Computed values

* Bi3ZnGe3As5O24 (space group P3, #143), temperature: 300: HSE06 lattice thermal conductivity in its best direction at 300 K by the Boltzmann equation in HSE06 6.04 W/(m K), mean lattice thermal conductivity with one isotope of each element at 300 K by the Boltzmann equation in HSE06 4.80 W/(m K), share of the heat-carrying phonons' scattering that is by four-phonon collisions at 300 K by the Boltzmann equation in HSE06 8.3 %, free path beyond which half of the heat is carried at 300 K by the Boltzmann equation in HSE06 10.2 nm, lattice thermal conductivity along a at 300 K by the Boltzmann equation in HSE06 6.04 W/(m K), lattice thermal conductivity along b at 300 K by the Boltzmann equation in HSE06 6.04 W/(m K)
* Sc4In2O9 (space group P-3c1, #165): HSE06 lattice thermal conductivity in its best direction at 300 K by the Boltzmann equation in HSE06 9.70 W/(m K)
* thortveitite (Sc2Si2O7) (space group C2/m), temperature: 300: HSE06 lattice thermal conductivity in its best direction at 300 K by the Boltzmann equation in HSE06 11.64 W/(m K), mean lattice thermal conductivity with one isotope of each element at 300 K by the Boltzmann equation in HSE06 10.50 W/(m K), share of the heat-carrying phonons' scattering that is by four-phonon collisions at 300 K by the Boltzmann equation in HSE06 12.0 %, free path beyond which half of the heat is carried at 300 K by the Boltzmann equation in HSE06 43.2 nm, lattice thermal conductivity along a at 300 K by the Boltzmann equation in HSE06 10.25 W/(m K), lattice thermal conductivity along b at 300 K by the Boltzmann equation in HSE06 9.64 W/(m K) [expt.: thermal conductivity = 9.3 W/(m K) (polycrystal, 295 K, steady-state thermoreflectance)]
* LaBi2O4I (space group P4/mmm), temperature: 300: HSE06 lattice thermal conductivity in its best direction at 300 K by the Boltzmann equation in HSE06 5.69 W/(m K), mean lattice thermal conductivity with one isotope of each element at 300 K by the Boltzmann equation in HSE06 4.14 W/(m K), share of the heat-carrying phonons' scattering that is by four-phonon collisions at 300 K by the Boltzmann equation in HSE06 18.3 %, free path beyond which half of the heat is carried at 300 K by the Boltzmann equation in HSE06 11.5 nm, lattice thermal conductivity along a at 300 K by the Boltzmann equation in HSE06 5.69 W/(m K), lattice thermal conductivity along b at 300 K by the Boltzmann equation in HSE06 5.69 W/(m K)
* InAl3As4 (space group P-43m, #215): HSE06 lattice thermal conductivity in its best direction at 300 K by the Boltzmann equation in HSE06 31.37 W/(m K)
* CuO (space group P3221, #154), temperature: 300: HSE06 (remark: without scattering by spins) lattice thermal conductivity in its best direction at 300 K by the Boltzmann equation in HSE06 26.65 W/(m K), mean lattice thermal conductivity with one isotope of each element at 300 K by the Boltzmann equation in HSE06 23.63 W/(m K), lattice thermal conductivity along a at 300 K by the Boltzmann equation in HSE06 26.65 W/(m K), lattice thermal conductivity along b at 300 K by the Boltzmann equation in HSE06 26.65 W/(m K), lattice thermal conductivity along c at 300 K by the Boltzmann equation in HSE06 15.84 W/(m K) [expt.: CuO (C2/c): thermal conductivity = 13.5 W/(m K) (298 K), thermal conductivity = 17.7 W/(m K) (ceramic, 311 K, bulk density 6.76 g/cm3)]
* CuBe2BS4 (space group Pmn21, #31): HSE06 lattice thermal conductivity in its best direction at 300 K by the Boltzmann equation in HSE06 19.24 W/(m K)